Computed values

Within r²SCAN+rVV10, Ba2InAsTe5 (Cmc21) is found to have a volume of 35.2 Å³/atom.

CsP3O8 (P-3) was studied in r2SCAN meta-GGA, where its volume equals 13.8 Å³/atom.

Within r²SCAN+rVV10, CsH4I3 (C2/m, No. 12) is found to have a volume of 30.7 Å³/atom.

La2AgAuGa4 (Amm2, No. 38) was studied in vdW-DF2, where its volume equals 24.4 Å³/atom.

MgCd2Se3 (Cc, No. 9) was studied in r2SCAN meta-GGA, where its volume equals 27.9 Å³/atom.

LaMg2GaO5 (C2/m, No. 12) was studied in r2SCAN meta-GGA, where its volume equals 11.9 Å³/atom.

Ti2TaSe6 (C2/m, No. 12) was studied in r²SCAN+rVV10, where its volume equals 22.7 Å³/atom.

WFeCoSi (F-43m, No. 216) was studied in optB88-vdW, where its volume equals 12.3 Å³/atom.

Within r²SCAN+D3(BJ)+SOC, ScBrI2 (C2/m) is found to have a volume of 35.2 Å³/atom.

Within r2SCAN meta-GGA, BaAl3Si (I4mm) is found to have a volume of 22.5 Å³/atom.

LaCuIn6 (P4/mmm, No. 123) was studied in r2SCAN meta-GGA, where its volume equals 25.1 Å³/atom.

SrRuIrSi2 (I-4m2, No. 119) was studied in r2SCAN meta-GGA, where its volume equals 18.1 Å³/atom.

Within r²SCAN+SOC, MoRu2Si (P4/mmm, No. 123) is found to have a volume of 13.4 Å³/atom.

Within r2SCAN meta-GGA, MnNiAl2 (P4/mmm) is found to have a volume of 12.7 Å³/atom.

SrO2 (I4/mmm, No. 139) was studied in r2SCAN meta-GGA, where its volume equals 13.9 Å³/atom. Experimentally, it has a volume of 13.76 Å³/atom (diffraction).

Within r2SCAN meta-GGA, CaYAgAl (F-43m) is found to have a volume of 24.5 Å³/atom.

L12 Cu3Au (Pm-3m, No. 221) was studied in B3LYP, where its volume equals 14.2 Å³/atom. As measured, Cu3Au (Pm-3m) has a volume of 13.08 Å³/atom (diffraction).

Within r2SCAN meta-GGA, Y3Fe (Pnma, No. 62) is found to have a volume of 27.4 Å³/atom.

Within r2SCAN meta-GGA, Y3P2S (P-3m1, No. 164) is found to have a volume of 22.4 Å³/atom.

Zr3PtC (Cmcm, No. 63) was studied in r2SCAN meta-GGA, where its volume equals 17.7 Å³/atom.

ordered Mg0.5Hg0.5S (R-3m, No. 166) was studied in DFT (PBEsol), where its volume equals 23.9 Å³/atom.

Sc4Ru3Ir (I4/mmm) was studied in r2SCAN meta-GGA, where its volume equals 16.3 Å³/atom.

Within DFT (PBEsol), TaVO5 (Pmc2_1, No. 26) (+4.5% biaxial strain in the (001) plane) is found to have a volume of 16.3 Å³/atom. When unstrained TaVO5 (Pnma) is measured, the volume is 16.19 Å³/atom (diffraction).

EuPO4 (P21/c) was studied in r2SCAN meta-GGA, where its volume equals 11.9 Å³/atom. In the lab, it shows a volume of 11.57 Å³/atom (diffraction).